Computed values

Calculations on Sc4PAsBi2 in P2/m (+3.6% shear strain between [010] and [001]) with PBEsol yield a near-Fermi-level density of states (DOS, window half-width ≈ 0.2 eV) of 0.390 states/eV per atom, a strain energy per atom of 3.831 meV atom⁻¹ and a shearing stress of 1.539 GPa.

With PBEsol+D3(BJ), we obtain for Cu2PSe4 in I-42m a near-Fermi-level density of states (DOS, window half-width ≈ 0.2 eV) of 0.830 states/eV per atom.

Calculations on L12-ordered CrPt3 (+1.5% biaxial strain in the (001) plane, other dimensions held) with HSE06 yield a near-Fermi-level density of states (DOS, window half-width ≈ 0.2 eV) of 0.778 states/eV per atom, a spin polarisation of the electronic states near the Fermi level of 42.70 %, a maximum local spin moment of 3.540 μB, a strain energy per atom of 4.598 meV atom⁻¹ and a ⟨σ∥⟩ (tension positive) of 5.103 GPa. Experimentally, unstrained CrPt3 (Pm-3m) has an ordered moment of 2.88 μB (for Cr, polarized neutron diffraction).

Calculations on Pt3TeS3Se2 in P3m1 with HSEsol yield a near-Fermi-level density of states (DOS, window half-width ≈ 0.2 eV) of 0.049 states/eV per atom.

With HSE06, we obtain for L10 AuCu in P4/mmm (+1% uniaxial strain along [100]) a near-Fermi-level density of states (DOS, window half-width ≈ 0.2 eV) of 0.198 states/eV per atom, a ⟨vF⟩ of 12.81 10⁵ m/s and a longitudinal stress in uniaxial tension (+) or compression (−) of 1.627 GPa.

Calculations on Fe3Co intermetallic in Immm (+4.5% biaxial strain in the (010) plane) with PBEsol yield a near-Fermi-level density of states (DOS, window half-width ≈ 0.2 eV) of 0.513 states/eV per atom, a ⟨vF⟩ of 4.481 10⁵ m/s, a spin polarisation of the electronic states near the Fermi level of -21.14 %, a maximum local spin moment of 2.710 μB, a strain energy per atom of 47.96 meV atom⁻¹ and a ⟨σ∥⟩ (tension positive) of 14.03 GPa.

With WC, we obtain for CsCl-type MnPd (-1% biaxial strain in the (111) plane) (remark: not the ground state) a near-Fermi-level density of states (DOS, window half-width ≈ 0.2 eV) of 0.589 states/eV per atom, a spin polarisation of the electronic states near the Fermi level of -55.48 %, a maximum local spin moment of 3.763 μB, a strain energy per atom of 3.114 meV atom⁻¹ and a ⟨σ∥⟩ (tension positive) of -3.204 GPa. Experiment gives unstrained MnPd (P4/mmm) an ordered moment of 4.4 μB (for Mn, neutron diffraction).

Calculations on Ta4Mo3 intermetallic in C2/m (-0.5% biaxial strain in the (001) plane) with PBEsol yield a near-Fermi-level density of states (DOS, window half-width ≈ 0.2 eV) of 0.684 states/eV per atom, a strain energy per atom of 1.134 meV atom⁻¹ and a ⟨σ∥⟩ (tension positive) of -1.981 GPa.

With TASK, we obtain for VW2 intermetallic in P-3m1 a near-Fermi-level density of states (DOS, window half-width ≈ 0.2 eV) of 0.489 states/eV per atom and a ⟨vF⟩ of 6.333 10⁵ m/s.

Calculations on the (101) face of Y4ZnAl intermetallic in P4/mmm (10.1 Å film) with r²SCAN yield a near-Fermi-level density of states (DOS, window half-width ≈ 0.2 eV) of 1.217 states/eV per atom.

With HISS+SOC, we obtain for a (10-10)-cut slab of V2W intermetallic (about 11 Å thick ({211} on the underlying cubic axes), with Nb for the outermost V) a near-Fermi-level density of states (DOS, window half-width ≈ 0.2 eV) of 0.689 states/eV per atom.

Calculations on Sc3CoAl3Ge2 (scandium cobalt aluminum germanide) in P-62m (+1% biaxial strain in the (10-10) plane) with r²SCAN yield a near-Fermi-level density of states (DOS, window half-width ≈ 0.2 eV) of 0.298 states/eV per atom, a strain energy per atom of 2.533 meV atom⁻¹ and a ⟨σ∥⟩ (tension positive) of 2.345 GPa.

With HSE06, we obtain for NiCuIn4 intermetallic in P4/mmm a near-Fermi-level density of states (DOS, window half-width ≈ 0.2 eV) of 0.292 states/eV per atom.

Calculations on Sr2ZnGe3 in Cm with vdW-DF-cx yield a near-Fermi-level density of states (DOS, window half-width ≈ 0.2 eV) of 0.197 states/eV per atom.

Calculations on ZrSn2Se4Te2 in P3m1 (+0.75% biaxial strain in the (0001) plane) with rVV10 yield a near-Fermi-level density of states (DOS, window half-width ≈ 0.2 eV) of 0.234 states/eV per atom, a strain energy per atom of 0.790 meV atom⁻¹ and a ⟨σ∥⟩ (tension positive) of 0.619 GPa.

With PBEsol, we obtain for CoPt7 intermetallic in Fm-3m (-2% biaxial strain in the (001) plane) a near-Fermi-level density of states (DOS, window half-width ≈ 0.2 eV) of 1.430 states/eV per atom, a spin polarisation of the electronic states near the Fermi level of -32.55 %, a maximum local spin moment of 2.052 μB, a mL (most magnetic element) of 0.021 μB, a strain energy per atom of 13.60 meV atom⁻¹ and a ⟨σ∥⟩ (tension positive) of -7.734 GPa.